According to DFT (LDA), ZB InP (at a pressure of 2 GPa) has a theoretical E$_{gap}$ of 0.7 eV. Experimentally, InP (sphalerite, F-43m) at ambient pressure has a band gap of 1.35 eV (at Γ).
At the DFT-r2SCAN level, NaZn2ScS4 in Pmn21 shows a theoretical E$_{gap}$ of 3.0 eV.
According to HSE06@PBE, a 2D slab of beta-InSe in P6$_{3}$/mmc (1 monolayer) has a theoretical E$_{gap}$ of 2.3 eV. Measurements on bulk InSe (P63/mmc) find a band gap of 1.34 eV (12 K, photoluminescence).
At the r2SCAN+rVV10 level, Nb$_{4}$Sb$_{2}$Si in I4/mcm shows a theoretical E$_{gap}$ of 0.0 eV.
According to DFT-HSE06, Ag$_{2}$O$_{7}$SrTa$_{2}$ in C2/m has a theoretical E$_{gap}$ of 2.9 eV.
At the HSE06@PBE level, MgCd2Te3 in P3m1 shows a theoretical E$_{gap}$ of 1.8 eV.
At the GW (G0W0@r2SCAN) level, GeTe in Pmn2$_{1}$ (start: r²SCAN) shows a theoretical E$_{gap}$ of 0.6 eV. In the lab, GeTe (amorphous) shows an optical gap of 0.7 eV (298 K, Tauc extrapolation, optical absorption).
At the DFT-HSE06 level, AgKTe in P6$_{3}$/mmc shows a theoretical E$_{gap}$ of 1.4 eV.
According to GW (G0W0@PBE), KNbO$_{3}$ in P4mm (-1.5% uniaxial strain parallel to [110]) has a theoretical E$_{gap}$ of 2.8 eV.
At the DFT-HSE06 level, ClCu in P$\bar{3}$ shows a theoretical E$_{gap}$ of 3.1 eV. As measured, ClCu (F-43m) has a band gap of 3.4 eV.
According to DFT-r2SCAN, NPtSc$_{3}$ in P4/mmm has a theoretical E$_{gap}$ of 0.0 eV.
According to DFT-PBEsol, Mg$_{2}$Si in Fm$\bar{3}$m (-2.4% uniaxial strain parallel to [111]) has a theoretical E$_{gap}$ of 0.0 eV. Measurements on unstrained Mg2Si (cubic, Fm-3m) find a band gap of 0.77 eV.